Calculated properties

crystal; symmetry; case; experiment; functional; remark; result
Ir₂CoY₈; C2/m; -; -; r2SCAN; -; bulk modulus 57 GPa
BiIn2Te4; P4/nnc; -; -; r2SCAN+rVV10; -; "shear modulus 14.1 GPa; Young's modulus 34.0 GPa; Poisson ratio 0.21; density 6.24 g/cm³; hydrostatic bulk modulus 18.8 GPa; universal anisotropy index 0.31"
Cu₂HgSnTeS₃; I4̄2m; statistically disordered mixed crystal; -; r2SCAN+rVV10; -; volume 23.0 Å³/atom
Ni₂MnTi₃P₆O₂₄; R3; -; -; r2SCAN+U; without scattering by spins; "lattice thermal conductivity along a at 300 K by the Boltzmann equation in r2SCAN+U 2.45 W/(m K); lattice thermal conductivity along b at 300 K by the Boltzmann equation in r2SCAN+U 2.45 W/(m K); lattice thermal conductivity along c at 300 K by the Boltzmann equation in r2SCAN+U 2.22 W/(m K); lattice thermal conductivity in its best direction at 300 K by the Boltzmann equation in r2SCAN+U 2.45 W/(m K); mean lattice thermal conductivity with one isotope of each element at 300 K by the Boltzmann equation in r2SCAN+U 2.38 W/(m K)"
Li4Ce3Se8; R-3m; -; -; r2SCAN+rVV10; -; "energy above hull 124 meV/atom; cohesive energy 4.33 eV/atom; density 4.55 g/cm³"
Y₂O₃; -; film with its surfaces parallel to the (001) planes, thickness ≈ 13 Å, Sc substituted for the outermost Y; -; HISS; -; calculated band gap 5.52 eV
C12H2F8N2S4; P21/c; -; -; HSE06; -; calculated band gap 3.68 eV
Al₁₅La₃Si₅O₃₇; Cc; -; -; PBEsol; doubtful: the cell isn't fully relaxed; "transverse speed of sound in a polycrystal 3.790 km/s; elastic Debye temperature 579.3 K"
CuMo₂Ti₂; I4/mmm; -; -; PET-OMat-S (machine-learned potential); -; "shear modulus (Hill average) 64.85 GPa; Young's modulus (Hill average) 171.4 GPa; elastic constant C11 261.8 GPa; elastic constant C12 127.4 GPa; elastic constant C13 119.6 GPa; elastic constant C33 199.7 GPa"
BaSi2O5; C2/c; (10-1) surface, ending in O (out of SiO) over Ba, half a plane of O, Si (out of SiO) and O, from the bulk band edges; -; HSE06; -; surface electron affinity 0.00 eV
Sc2VCo3; P63/mmc; -; -; r2SCAN; -; resistivity times mean free path along worst axis 18.8 ×10⁻¹⁶ Ω m²
Al₄SrO₇; C2/c; free holes; -; HSE06 + spin-orbit coupling; -; "Seebeck coefficient at 300 K (doping 1e+18 per cm³) 684 μV/K; Seebeck coefficient at 300 K (doping 1e+19 per cm³) 486 μV/K; Seebeck coefficient at 300 K (doping 1e+20 per cm³) 286 μV/K; Seebeck coefficient at 300 K (doping 1e+21 per cm³) 72 μV/K"
Ba3Zn8Al3; Immm; -; -; r2SCAN; -; "colour CIELAB (L*) 84; colour CIELAB (a*) -2; colour CIELAB (b*) 2; colour CIELAB (C*) 2"
Mo₂Ti; P4/nmm; -; -; PBEsol; -; "lowest optical phonon at the zone centre (negative if imaginary) 92.18 cm⁻¹; resistivity from phonons at 300 K (in the basal plane) 27.15 μΩ cm; resistivity from phonons at 300 K (along c) 51.32 μΩ cm; electron-phonon coupling constant λ 0.977; electrons' mean free path at 300 K 3.432 nm"
(001) ZnAg₂P₂O₇ surface; P4₂/mnm; a half layer of Ag termination above 7 O, from the bulk band edges; -; r2SCAN; -; surface electron affinity 2.82 eV
GaTe; R3̄m; -; -; HSE06 + spin-orbit coupling; -; "undoped Seebeck coefficient (a, 600 K) -376 μV/K; undoped Seebeck coefficient (a, 900 K) -296 μV/K; undoped Seebeck coefficient (c, 600 K) 239 μV/K; undoped Seebeck coefficient (c, 900 K) 154 μV/K"
TiBaS₄; C2/c; -; -; HSE06; -; calculated band gap 2.25 eV
A15 PbV₃; Pm3̄n; -; volume = 15.04 Å³/atom (diffraction); LDA; -; volume 14.7 Å³/atom
SiO₂; P6₃22; -; SiO2 (amorphous): bulk modulus = 36.5 GPa (isothermal); r2SCAN; -; "gap slope with pressure 43.2 meV/GPa; calculated gap slope with log volume -1.44 eV; calculated least direct gap slope with log volume -1.89 eV; hydrostatic bulk modulus 33.3 GPa"
KSbSe₂; P1̄; -; -; PBE0; -; calculated least direct gap 2.65 eV
RbTl2ZnBr5; I4/mcm; -; -; r2SCAN+rVV10; -; electron effective mass 0.75 m_e
In₃Y₉O₂; P3̄m1; -; -; MACE-MPA-0 (machine-learned potential); -; lowest optical phonon at the zone centre (negative if imaginary) 58.37 cm⁻¹
NbO; Pm-3m; +1% uniaxial strain along [111], other dimensions held; -; PET-OMat-S (machine-learned potential); -; lowest optical phonon at the zone centre (negative if imaginary) 126.4 cm⁻¹
CdFr₂H₄; Pnma; -; -; r2SCAN; -; "energy above hull 0.0 meV/atom; density 5.37 g/cm³; formation energy with spin-orbit coupling -0.223 eV/atom"